compound; space group; case; method; remark; top optical phonon [cm⁻¹]; measured
In3P2Sb; Imm2; -; PET-OMat-S (machine-learned potential); without LO-TO splitting; 300; In3P2Sb (alloy, F-43m): highest zone-centre phonon 295 cm⁻¹ (film, room-temperature Raman scattering)
thallium(I) phosphate (Tl3PO4); P63; -; r2SCAN; without LO-TO splitting; 1010; -
AlCuCoTa; P4mm; -; PBEsol; without LO-TO splitting; 326; -
TaNb3O10; P1; -; r2SCAN; without LO-TO splitting; 942; -
BaN3Cl; P21/m; -; r2SCAN; without LO-TO splitting; 2141; -
L12 Pd3La; -; -1.2% biaxial strain in the (001) plane; PBEsol; without LO-TO splitting; 165; -
Ba2PbZrO6; R-3; -; r2SCAN; without LO-TO splitting; 734; -
Al6WCu; P4/mmm; -; EAM (force field); without LO-TO splitting; 287; -